Task: estimate the revTPSS result for rutile (TiO2).
Answer: volume 10.5 Å³/atom
When it is measured, the volume is 10.41 Å³/atom (diffraction).

Q: What does r2SCAN+rVV10 give for K5H3Br2 in #12?
A: The mean electron effective mass is 0.66 m_e.

Q: What does PBEsol give for a neutral Hf-on-Mg antisite defect (site 1 of 2) in Mg3Hf2TaN6 in #12 (calculated in a cell of 36 atoms)?
A: The density of states within about 0.4 eV of the Fermi level is 0.163 states/eV per atom.

Task: estimate the r2SCAN+rVV10 result for Cs2VTe2Se in #12.
Answer: field gradient Vzz (V) 6.43 ×10²¹ V/m², field gradient's asymmetry (V) 0.58, quadrupole coupling size (V) 8.08 MHz, highest NQR line (V) 1.67 MHz, field gradient Vzz (Se) -2.72 ×10²¹ V/m² and field gradient's asymmetry (Se) 0.99

Q: What does r2SCAN+rVV10 give for Ba3GeCl2 in Immm?
A: The interband ε2 (3 eV) is 4.9 and the interband ε2 (5 eV) is 4.1.

Q: What does r2SCAN with HSE06 band edges give for a substitutional F impurity at the S site in Cu2In2SeS3 in #5 (4c site at fractional coordinates (0.25, 0.74, 0.72), growth optimized for forming this defect) (remark: further charges may be stable)?
A: The formation energy with Fermi level in mid gap is 0.93 eV.

Task: estimate the r²SCAN result for Ti6ZnBi in #187.
Answer: permittivity at 633 nm (ε1) -0.75 and permittivity at 633 nm (ε2) 21

Q: What does r2SCAN+rVV10 with HSE06 band edges give for Fm-3m TiN(100) on F-43m AlSb(110) (remark: this method failed a lab check: a barrier's change between two metals on one substrate)?
A: The electron barrier is 1.02 eV and the hole barrier is 0.54 eV.

Q: What does r2SCAN with HSE06 band edges give for a substitutional As impurity at the Se site in Cu3PSe3S in #8 (Wyckoff position 2a at (0.16, 0, 0.76), chemical potentials most favourable to the defect)?
A: The formation energy with Fermi level in mid gap is 0.84 eV.

Task: estimate the r²SCAN result for AgGa4Al5 in #12.
Answer: mean Bader charge (Ag) -0.72 e, mean Bader charge (Ga) -0.56 e and mean Bader charge (Al) 0.59 e

Q: What does HSE06+BSE give for Fr2NaGaCl5F in #107 (sheared by +3.6% between the [110] and [001] axes)?
A: The binding energy of the lowest direct exciton is 0.921 eV, the energy of the lowest bright exciton is 3.522 eV and the refractive index at 589 nm with excitons is 1.872.

Q: What does r²SCAN give for K3Na3H4F2 in #8?
A: The hole mass (harmonic mean over directions) is 5.628 m_e, the highest zone-centre vibration of the computed cell is 913.3 cm⁻¹ and the energy of mixing from K3H2F and Na3H2F in the P-3m1 structure is 51.20 meV/atom.

Q: What does HSE06 give for Pb4FeSb6S14 in #14?
A: The calculated band gap is 1.83 eV.

Q: What does r2SCAN+U give for CaCo3Ti4O12 in #204?
A: The formation energy is -2.71 eV/atom.

Q: What does r²SCAN give for ZrV3S6 in #182?
A: The magnetisation is 0.064 T and the spin polarisation at Fermi level is 100 %.

Task: estimate the r²SCAN result for Sc5Ru4Cd in P4/mmm.
Answer: mean Bader charge (Sc) 1.47 e, mean Bader charge (Ru) -1.62 e and mean Bader charge (Cd) -0.89 e

Q: What does r²SCAN give for LaPdPt in #74?
A: The elastic constant (C11) is 196 GPa, the elastic constant (C12) is 90.7 GPa, the elastic constant (C13) is 117 GPa, the elastic constant (C22) is 213 GPa, the elastic constant (C23) is 105 GPa and the elastic constant (C33) is 178 GPa.

Q: What does r²SCAN give for CaAg3Zn2 in #194?
A: The mean Bader charge (Ca) is 1.42 e, the mean Bader charge (Ag) is -0.51 e and the mean Bader charge (Zn) is 0.06 e.

Task: estimate the r²SCAN result for pyrochlore-type PbTcO3.
Answer: shear modulus 77.3 GPa, Young's modulus 200 GPa, Poisson ratio 0.29, density 8.41 g/cm³, hydrostatic bulk modulus 163 GPa and universal anisotropy index 0.15

Task: estimate the r²SCAN result for Mg2InPN4 in Pmn21.
Answer: lattice thermal conductivity in its best direction at 300 K by the Boltzmann equation in r2SCAN 33.31 W/(m K)

Task: estimate the r2SCAN+rVV10 result for Hg2GeBi4 in #139.
Answer: density 10.62 g/cm³, energy above competing phases 194 meV/atom, cohesive energy 2.05 eV/atom and states at Fermi level 0.47 per eV per atom

Q: What does r²SCAN give for the (10-2) surface of SrLaZnRuO6 in P21?
A: The surface energy is 1.22 J/m2.

Q: What does r2SCAN+U give for RbLiCoO3 in #63?
A: The electron density of states mass is 4.0 m_e, the effective density of conduction states at 300 K is 2e+20 per cm³, the distance to the next conduction band of its spin is 1.17 eV, the hole mass is 8.6 m_e, the hole density of states mass is 15 m_e and the effective density of valence states at 300 K is 1.4e+21 per cm³.

Q: What does PET-OMAD-S (machine-learned potential) give for HfZrZnIn in P4mm (on the lattice of HfTiZnIn)?
A: The lowest optical phonon at the zone centre (negative if imaginary) is 106.9 cm⁻¹.